First-principles data

r2SCAN meta-GGA gives cubic NaRuAlH$_{6}$ (F$\bar{4}$3m, No. 216) a density ρ of 3.79 g/cc and a cohesive energy of the solid of 2.93 eV atom⁻¹.

r2SCAN meta-GGA predicts that tetragonal MnHf$_{3}$N$_{4}$ (I4/mmm, No. 139) has an average Bader volume of Mn of 9.3 Å3, an average Bader volume of Hf of 10.8 Å3 and an average Bader volume of N of 12.4 Å3.

r2SCAN+SOC predicts that conduction-band electrons in Ruddlesden-Popper Sr$_{2}$HfO$_{4}$ has a maximum S²σ/τ at 300 K of 8.6 ×10¹⁰ W/(m K² s), a maximum S²σ/τ at 600 K of 18 ×10¹⁰ W/(m K² s) and a maximum S²σ/τ at 900 K of 28 ×10¹⁰ W/(m K² s).

r2SCAN+rVV10 gives 1T-TaS2 (P-3m1) an E$_{f}$ of -1.19 eV atom⁻¹. In experiments on TaS2 (P63/mmc), the formation enthalpy is -354 kJ/mol, or -1.223 eV/atom (powder, Kubaschewski's thermochemical tables).

r2SCAN+rVV10 predicts that orthorhombic HfTe$_{3}$ (Cmcm, No. 63) has a volume-specific absorption cross-section σ$_{abs}$/V of a small sphere in H₂O (400–700 nm) of 13 μm²/μm³ and a volume-specific absorption cross-section σ$_{abs}$/V of a small sphere in H₂O (700–1350 nm) of 4.5 μm²/μm³.

r2SCAN meta-GGA predicts that tetragonal Ti$_{2}$Ni$_{2}$InSb (I$\bar{4}$2d, No. 122) has a conduction-band density-of-states effective mass of 1.9 mₑ, an effective density of states at the conduction band edge at 300 K of 6.6e+19 cm⁻³, an energy of the next conduction band above the lowest one of 0.00 eV, a hole effective mass m$_{p}$* of 1.5 mₑ, a hole density-of-states effective mass of 5.5 mₑ and a valence band effective density of states N$_{v}$ at 300 K of 3.2e+20 cm⁻³.

r2SCAN+rVV10 gives C16H15BrN2S2 (P-1) an electric field gradient V$_{zz}$ at Br of 81.7 ×10²¹ V/m², a η of the EFG at Br of 0.04, a Br quadrupolar coupling constant C$_{Q}$ (absolute value) of 610 MHz and a highest ν$_{NQR}$(Br) of 305 MHz.

r2SCAN+rVV10 gives cubic CuZr$_{4}$Te$_{8}$ (F$\bar{4}$3m, No. 216) an imaginary part of the interband dielectric function at 0.5 eV of 5.5, an imaginary part of the interband dielectric function at 0.75 eV of 10, an imaginary part of the interband dielectric function at 1 eV of 10, an imaginary part of the interband dielectric function at 1.25 eV of 14, an imaginary part of the interband dielectric function at 1.5 eV of 15 and an imaginary part of the interband dielectric function at 2 eV of 8.4.